Calculated properties

| Formula | Space group | experiment | Method | Remark | Result |
|---|---|---|---|---|---|
| Mn4Sr7O13 | P2_1/c | - | r²SCAN+U | - | largest site-resolved magnetic moment 3.10 Bohr magnetons; saturation magnetization 0.00 T; energy of the lowest non-ferromagnetic order relative to the ferromagnetic state -106 meV per magnetic atom |
| CoBiSrSbO6 | Pbca | - | r²SCAN+U | - | largest site-resolved magnetic moment 2.45 Bohr magnetons; saturation magnetization 0.00 T; energy of the lowest non-ferromagnetic order relative to the ferromagnetic state -7 meV per magnetic atom |
| NiCo2 | Immm | - | r²SCAN | - | largest site-resolved magnetic moment 1.96 Bohr magnetons; saturation magnetization 1.59 T; spin polarization ratio at the Fermi energy (absolute value) 75 %; energy of the lowest non-ferromagnetic order relative to the ferromagnetic state 134 meV per magnetic atom |
| GdBO3 | R-3c | GdBO3 (C2/c): saturation moment per atom 1.32 μB (powder, 2 K, magnetisation saturated in 9 T) | r²SCAN | - | largest site-resolved magnetic moment 6.87 Bohr magnetons; saturation magnetization 0.00 T; energy of the lowest non-ferromagnetic order relative to the ferromagnetic state -1 meV per magnetic atom |
| VCr2O6 | P4_2/mnm | - | r²SCAN | - | largest site-resolved magnetic moment 2.01 Bohr magnetons; saturation magnetization 0.68 T; spin polarization ratio at the Fermi energy (absolute value) 100 %; energy of the lowest non-ferromagnetic order relative to the ferromagnetic state 51 meV per magnetic atom |
| Mg8Hg3RuS12 | P1 | - | r²SCAN | - | largest site-resolved magnetic moment 2.52 Bohr magnetons; saturation magnetization 0.00 T; energy of the lowest non-ferromagnetic order relative to the ferromagnetic state -12 meV per magnetic atom |
| Ta13O33 | C2/m | - | r²SCAN | the magnetic order is undecided | largest site-resolved magnetic moment 0.17 Bohr magnetons; saturation magnetization 0.02 T; spin polarization ratio at the Fermi energy (absolute value) 78 %; energy of the lowest non-ferromagnetic order relative to the ferromagnetic state 0.0 meV per magnetic atom |
| Mn2TmO5 | Pbam | - | r²SCAN | 4f moments left out | largest site-resolved magnetic moment 3.14 Bohr magnetons; saturation magnetization 0.00 T; energy of the lowest non-ferromagnetic order relative to the ferromagnetic state -33 meV per magnetic atom |
| MoFeRbO5 | P2_1 | - | r²SCAN | - | largest site-resolved magnetic moment 3.49 Bohr magnetons; saturation magnetization 0.00 T; energy of the lowest non-ferromagnetic order relative to the ferromagnetic state -329 meV per magnetic atom |
| La2CdO2 | I4/mmm | - | r²SCAN | the magnetic order is undecided | largest site-resolved magnetic moment 0.06 Bohr magnetons; saturation magnetization 0.02 T; spin polarization ratio at the Fermi energy (absolute value) 40 % |
| RuNbCrSe6 | C222_1 | - | r²SCAN+rVV10 | the magnetic order is undecided | largest site-resolved magnetic moment 2.39 Bohr magnetons; saturation magnetization 0.09 T; spin polarization ratio at the Fermi energy (absolute value) 14 % |
| IrInFeS5 | P-1 | - | r²SCAN+rVV10 | - | largest site-resolved magnetic moment 3.33 Bohr magnetons; saturation magnetization 0.00 T |